Computed values

C15 TiFe₂
functional: r²SCAN
incompressibility: 146 GPa
expt.: TiFe2 (P63/mmc): bulk modulus = 193 GPa (powder, energy-dispersive XRD in diamond anvil cell)

Ta₂CrMn₃ (No. 166)
functional: r²SCAN
incompressibility: 162 GPa

Ba₃Mg₄Sn₄ (No. 71)
functional: r²SCAN
incompressibility: 38 GPa

Ag₂PSe₄ (No. 63)
functional: r²SCAN
incompressibility: 34 GPa

BiRhO₃ (No. 63)
functional: r²SCAN
incompressibility: 152 GPa

C₁₃H₁₁CuN₃O₅S (No. 1)
functional: r2SCAN+rVV10
incompressibility: 13 GPa

Pd2Al5 (P63/mmc)
functional: r²SCAN
incompressibility: 114 GPa

Ti2IrPtCu2In2 (P-4m2)
functional: r²SCAN
incompressibility: 170 GPa

Cu₂MoO₅ (No. 2)
functional: r2SCAN+U
incompressibility: 59 GPa

Zr₂GaSb₃ (No. 115)
functional: r²SCAN
incompressibility: 97 GPa

Bi₃Te₂Se₂ (No. 12)
functional: r2SCAN+rVV10
incompressibility: 29 GPa

Ba(NO₂)₂·H₂O (No. 170)
functional: r²SCAN
incompressibility: 29 GPa

CoPdSn4 (P4/mmm)
functional: r²SCAN
incompressibility: 88 GPa

Hf₃CoRh₂ (No. 123)
functional: r²SCAN
incompressibility: 176 GPa

MgRuTeO₆ (No. 102)
functional: r²SCAN
incompressibility: 197 GPa

Ag₄Al₇ (No. 1)
functional: r²SCAN
incompressibility: 97 GPa